DFT results

compound; space group; theory; result; experiment
tetragonal ordered Mg2.5Cd0.5Bi2; P-4m2; r2SCAN meta-GGA; ΔEf -0.25 eV/atom; -
trigonal RbBe2F5; P321; r2SCAN meta-GGA; "ρ_calc 2.86 g/cm³; formation energy ΔEcp relative to the most competing phases -7 meV atom⁻¹; E_coh 5.02 eV/atom"; -
monoclinic IrPt2B3; C2/m; r2SCAN meta-GGA; volume per atom 11.4 Å³ per atom; -
ScAu; Pm-3m; GGA-PBEsol; volume per atom 18.9 Å³ per atom; volume 19.14 Å³/atom (diffraction)